Table 8. Ionization energy of some elements
Element	IE (eV)
antimony	8.61
tellurium	9.01
iodine	10.45
xenon	12.13
cesium	3.89
barium	5.21
lanthanum	5.58
cerium	5.54
praseodymium	5.47
neodymium	5.53